First-principles data

1. Ta2Al3 in C2/m: r2SCAN elastic constant (C11) 296 GPa, elastic constant (C12) 92.9 GPa, elastic constant (C13) 67.2 GPa, elastic constant (C22) 224 GPa, elastic constant (C23) 138 GPa, elastic constant (C33) 249 GPa
2. ZrPtAuZn in F-43m: r2SCAN electrons per atom (filled shells, Zr 4d) 3.2, band centre from the Fermi level (filled shells, Zr 4d) -3.11 eV, electrons per atom (filled shells, Pt 5d) 9.1, band centre from the Fermi level (filled shells, Pt 5d) -3.51 eV, electrons per atom (filled shells, Au 5d) 9.6, band centre from the Fermi level (filled shells, Au 5d) -5.36 eV
3. Y4CP in C2/c: r2SCAN+rVV10 elastic constant (C44) 34.9 GPa, elastic constant (C55) 42.3 GPa, elastic constant (C66) 28.3 GPa, elastic constant (C15) 2.7 GPa, elastic constant (C25) 3.5 GPa, elastic constant (C35) 3.9 GPa
4. AsPSe3 in Ima2, #46: r2SCAN+rVV10 field gradient Vzz (As) -10.6 ×10²¹ V/m², field gradient's asymmetry (As) 0.19, quadrupole coupling size (As) 79.6 MHz, highest NQR line (As) 40.0 MHz, field gradient Vzz (P) -8.03 ×10²¹ V/m², field gradient's asymmetry (P) 0.12
5. Ca2InGaS5 in Cmc2_1, #36: r2SCAN electrons per atom (filled shells, S 3p) 4.9, band centre from the valence band top (filled shells, S 3p) -1.86 eV
6. α-quartz silica in P3_221, #154, As substituting for Si adjacent to C substituting for O (As_Si–C_O): r2SCAN (remark: As_Si–C_O(-3) has rearranged away from the named sites; the host may rearrange around As_Si–C_O(-3); As_Si–C_O(-3) may not be converged; As_Si–C_O can rearrange into a lower defect) transition level above valence band (-1/-3) 6.07 eV
7. Nd2MoO4(SeO3)2 in P-1, #2: r2SCAN (remark: 4f levels left out) computed least direct gap 3.61 eV
8. NaLi3(NH2)4 in I-4, #82, (112)-oriented surface, outermost layer LiH, subsurface LiH and NH2, from the bulk band edges: HSE06 surface electron affinity 1.00 eV
9. C4H4ClCuN2S in P-1, #2: r2SCAN+rVV10 electrons per atom (filled shells, H 1s) 0.6, band centre from the valence band top (filled shells, H 1s) -7.63 eV, electrons per atom (filled shells, S 3p) 4.4, band centre from the valence band top (filled shells, S 3p) -3.48 eV, electrons per atom (filled shells, Cl 3p) 5.7, band centre from the valence band top (filled shells, Cl 3p) -2.86 eV
10. V5Pd in P4/mmm, #123: PBEsol volume 13.3 Å³/atom
11. ZrVMo in Imma, #74: r2SCAN mean Bader basin volume (Zr) 15.5 Å³, mean Bader basin volume (V) 14.6 Å³, mean Bader basin volume (Mo) 22.0 Å³
12. La2Rh3Ge in R-3m, #166: OFR2 density of states within about 0.2 eV of the Fermi level 0.508 states/eV per atom
13. TaSiP in P4/nmm, #129: GAM density of states within about 0.2 eV of the Fermi level 0.233 states/eV per atom
14. LaYTa2O8 in P2, #3, under biaxial strain of +1.2% in the (001) plane: PBEsol lowest optical phonon at the zone centre (negative if imaginary) 95.83 cm⁻¹, mean electronic relative permittivity 4.708, long-wavelength refractive index (mean over directions) 2.170
15. CsIrCl6 in R-3m, #166: r2SCAN+rVV10 volume 28.8 Å³/atom
16. MnSiTe3 in R-3, #148: r2SCAN+SOC magnetic anisotropy constant -5.11 MJ/m³, magnetic anisotropy energy -4.5 meV per magnetic atom, spin magnetisation 0.33 T
17. Ba2ErCu3O6 in P4/mmm, #123: r2SCAN rms displacement at 298 K (Ba, c) 0.091 Å, rms displacement at 298 K (Ba, perpendicular to c) 0.085 Å, rms displacement at 298 K (Er, c) 0.082 Å, rms displacement at 298 K (Er, perpendicular to c) 0.067 Å, rms displacement at 298 K (Cu, c) 0.103 Å, rms displacement at 298 K (Cu, perpendicular to c) 0.077 Å
18. Y5Fe2Te2 in Cmcm, #63: r2SCAN+rVV10 states at the Fermi level per eV per atom of its element (Y 4d) 0.49, states at the Fermi level per eV per atom of its element (Fe 3d) 0.27, states at the Fermi level per eV per atom of its element (Te 5s) 0.005, states at the Fermi level per eV per atom of its element (Te 5p) 0.048
19. La2TaNbO8 in C2, #5, under biaxial strain of -2.25% in the (100) plane: vdW-DF-C09 computed smallest direct gap 3.737 eV
20. CrRu3 in Pm-3m, #221: LAK density of states within about 0.2 eV of the Fermi level 1.042 states/eV per atom, mean Fermi velocity 4.443 10⁵ m/s
21. Ho3Ir in Pnma: r2SCAN wavelength (dip in reflectance) 480 nm, reflectance (dip in reflectance) 44 %
22. Co2Ni7 in P-31m: r2SCAN volume 10.5 Å³/atom
23. Sr3LaNb3O12 in R3, #146: r2SCANh net magnetic moment 0.00 μB/atom
24. K2NpI4Cl2 in C2/m, #12: r2SCAN+rVV10 hole mass (along b) 1.7 m_e, hole mass (at 9° from the normal to the ab plane) 1.7 m_e, hole mass (at 9° from a) 18 m_e
25. Sr3LaMn4O10 in Pm, #6: HSE06 sizes of the largest moments within atomic spheres (Mn) 3.52 μB
26. chalcopyrite-type CuPN2, Li interstitial (Li_i): r2SCAN with HSE06 band edges transition level above valence band (+1/0) 3.23 eV, transition level below conduction band (+1/0) 0.05 eV
27. alpha-B in R-3m: r2SCAN volume 7.2 Å³/atom; vs experiment: volume = 7.32 Å³/atom (diffraction)
28. cubic perovskite potassium cobalt fluoride: r2SCAN+U field gradient Vzz (K) 0.082 ×10²¹ V/m², field gradient's asymmetry (K) 0.00, quadrupole coupling size (K) 0.120 MHz, highest NQR line (K) 0.060 MHz, field gradient Vzz (Co) 9.77 ×10²¹ V/m², field gradient's asymmetry (Co) 0.00
29. NiTaO4 in I4_1md, #109: r2SCAN mean spins with what they induce (Ni) 1 μB
30. antiperovskite tetramanganese nitride, at a pressure of 12 GPa: PBEsol lowest optical phonon at the zone centre (negative if imaginary) 127.3 cm⁻¹
31. ScWN3 in P21/m, W vacancy: r2SCAN with HSE06 band edges (remark: further charges may be stable) transition level above valence band (+2/0) 1.27 eV, transition level below conduction band (+2/0) 1.31 eV, transition level above valence band (0/-1) 2.06 eV
32. nickel sulfate (NiSO4) in Pmn2_1, #31, temperature: 600 K: r2SCAN+U lattice thermal conductivity 3.2 W/(m K), isotopically pure lattice thermal conductivity 3.3 W/(m K), lattice thermal conductivity in 100 nm grains 2.6 W/(m K), lattice thermal diffusivity 0.95 mm²/s, isochoric heat capacity 3.40 MJ/(m³ K), heat capacity weighted anharmonic linewidth percent of frequency 3.7